Computed values

Within r²SCAN+U+rVV10, FeP5O15 (P2_1/m) is found to have an energy above hull of 126 meV/atom and a density of 2.56 g/cm³.
Within DFT-r2SCAN, LiGaTi2O6 (R3) is found to have a formation energy of -2.85 eV per atom.
the VTe2/1L MoTe2 contact was studied in r²SCAN+rVV10 with HSE06 band edges (remark: this method failed a lab check: a barrier's change between two contacts, against spectra), where its electron barrier equals 0.981 eV and its hole barrier equals 0.395 eV.
Holes in Bi2(SeO3)2(SeO4) (C2/c) was studied in r²SCAN+SOC (remark: The holes are so heavy that they may hop rather than move in bands, which the calculation assumes), where its Seebeck coefficient at 600 K (doping 1e+18 per cm³) equals 776 μV/K, its Seebeck coefficient at 600 K (doping 1e+19 per cm³) equals 578 μV/K, its Seebeck coefficient at 600 K (doping 1e+20 per cm³) equals 380 μV/K and its Seebeck coefficient at 600 K (doping 1e+21 per cm³) equals 181 μV/K.
K2GeTeS2 (C2/m) was studied in r²SCAN+rVV10, where its volume equals 30.6 Å³ per atom.
Within DFT-r2SCAN, Ba3Zn2In4 (C2/m) is found to have a states at the Fermi level per eV per atom of its element (Ba 5d) of 0.23, a states at the Fermi level per eV per atom of its element (Zn 3d) of 0.002, a states at the Fermi level per eV per atom of its element (In 5s) of 0.023 and a states at the Fermi level per eV per atom of its element (In 5p) of 0.16.
KCuPdF6 (P2) was studied in DFT-r2SCAN, where its energy above hull equals 64 meV/atom, its cohesive energy equals 3.52 eV/atom and its density equals 3.71 g/cm³.
Within r²SCAN with HSE06 band edges, a crystalline VZrN2 gate electrode on a-Al2O3, with 7 O/nm² at the interface (remark: a learned potential made the glass; doubtful) is found to have a hole barrier of 2.835 eV.
Within DFT-r2SCAN, CrCoIr2 (Amm2) is found to have a states at Fermi level with spin-orbit coupling of 0.76 per eV per atom and a cohesive energy with spin-orbit coupling of 5.35 eV/atom.
ZnInNO (Pmc2_1) was studied in DFT-PBEsol, where its lowest optical phonon at the zone centre (negative if imaginary) equals 76.16 cm⁻¹.
Y2NpO6 (Immm) was studied in r²SCAN+rVV10 (remark: the magnetic order is undecided), where its largest atomic moment equals 1.07 μB, its magnetisation equals 0.10 T and its lead of parallel spins over the best other order equals 0.0 meV per magnetic atom.
In the lab, UAu2 (P6/mmm) shows an ordered moment of 1 μB (for U, 2 K, magnetometry and neutron diffraction). Within DFT-r2SCAN, UAu2 (P6/mmm) (remark: not the ground state; doubtful: it relaxed to a cell whose proportions differ from the given one's by over 8%) is found to have a density of states within about 0.2 eV of the Fermi level of 1.004 states/eV per atom, a mean Fermi velocity of 2.802 10⁵ m/s, a spin polarisation near the Fermi level of 33.57 % and a largest spin moment on one atom of 2.228 μB.